monoclinic CuF2 (P21/c, No. 14), (110)-oriented surface, top layer half a plane of F, then half a plane of Cu, half a plane of F and Cu, from the bulk band edges
functional: HSE06
valence band maximum below the vacuum level: 9.0 eV

orthorhombic PbBr2
functional: PBE0
volume per atom: 33 Å^3/atom
experiment: volume = 30.32 Å³/atom (diffraction)